DFT-r2SCAN gives Au2GeTe4Zn [I-4, no. 82] a volume of 29.9 Å^3/atom.
DFT-r2SCAN predicts that AlGa [R-3m] has a volume of 16.6 Å^3/atom.
rigid-ion Morse (force field) gives Zn2TiO4 [I4/mmm] a volume of 11.1 Å^3/atom. In experiments on Zn2TiO4 (P4322), the volume is 10.81 Å³/atom (diffraction).
MACE-MPA-0+D3(BJ) (machine-learned potential) gives C2H8Cl2N4S2Zn [P-1, no. 2] a volume of 13.3 Å^3/atom.
DFT-r2SCAN gives BeB6C [C2/m] a volume of 7.1 Å^3/atom.
DFT-r2SCAN gives Al5BaCuPt [Imm2, no. 44] a volume of 19.3 Å^3/atom.
r2SCAN+rVV10 gives HgSnTe4Tl2 [I-42m, no. 121] a volume of 32.5 Å^3/atom. In the lab, it shows a volume of 31.54 Å³/atom (175 K, diffraction).
DFT-r2SCAN predicts that AuBiCo6In4 [P3m1, no. 156] has a volume of 17.1 Å^3/atom.
DFT-PBEsol predicts that ordered NiZn0.5Hg0.5Ga [Pmmm, no. 47] (1 + 1 superlattice) has a volume of 15.8 Å^3/atom.
DFT-r2SCAN predicts that GaPt4Si [P4/mmm, no. 123] has a volume of 15.8 Å^3/atom.
DFT-r2SCAN predicts that Ag2PrSi2 [I4/mmm, no. 139] has a volume of 19.3 Å^3/atom. Measurements on it find a volume of 19.15 Å³/atom (diffraction).
DFT-r2SCAN predicts that AgAuGeSr [Cmcm, no. 63] has a volume of 23.5 Å^3/atom.
r2SCAN+rVV10 gives C6H5NS4 [P2_1/c, no. 14] a volume of 13.2 Å^3/atom. Experiment gives it a volume of 14.33 Å³/atom (295 K, diffraction).
DFT-HSE06 gives BiSbZr2 [R3m, no. 160] (-2.25% uniaxial strain along [0001]) a volume of 25.3 Å^3/atom.
DFT-HSE06 predicts that AsBaO6V [P-31c, no. 163] has a volume of 13.7 Å^3/atom.
DFT-r2SCAN predicts that Be15CP32Sn16 [P-4, no. 81] has a volume of 19.7 Å^3/atom.
DFT-r2SCAN gives Hg2Ni3S2 [R-3m, no. 166] a volume of 16.6 Å^3/atom.
DFT-HSE06 gives Ti2GaN [R-3m] a volume of 12.8 Å^3/atom.
r2SCANh gives Sr2RhTaO6 [I4/m] a volume of 12.4 Å^3/atom.
r2SCAN+rVV10 gives BiSbTe3 [R3m, no. 160] a volume of 34.5 Å^3/atom.
r2SCAN+rVV10 gives CaSb2 [Pnma] a volume of 28.9 Å^3/atom.
DFT-HSE06 gives AsCa2InN4 [P2_1, no. 4] a volume of 14.3 Å^3/atom.
DFT-PBEsol predicts that As2AuBa2Li [P-6m2, no. 187] has a volume of 26.3 Å^3/atom.
r2SCAN+rVV10 gives Er3S6Sc [P2_1/m, no. 11] a volume of 21.4 Å^3/atom.
DFT-HSE06 predicts that Mg2MnHgTe4 [P3m1] (remark: not the ground state) has a volume of 33.9 Å^3/atom.
SevenNet-l3i5 (machine-learned potential) predicts that C2Mn2Sr [I4/mmm, no. 139] has a volume of 13.1 Å^3/atom.
DFT-r2SCAN gives a random alloy of Cu2ZnSn0.375Ge0.625S4 [I-4] a volume of 19.0 Å^3/atom.
DFT-HSE06 gives Ba2InPO6 [Fm-3m] a volume of 12.2 Å^3/atom.
DFT-r2SCAN gives Al2B6Mg [P6/mmm, no. 191] a volume of 8.7 Å^3/atom.
r2SCAN+rVV10 predicts that Pu2Rb3S6U [C2/m, no. 12] has a volume of 28.4 Å^3/atom.
r2SCAN+rVV10 gives BiZn2O2(PO4) [Pnma] a volume of 12.1 Å^3/atom.
DFT-PBEsol predicts that Al12CoCu [R-3, no. 148] has a volume of 15.0 Å^3/atom.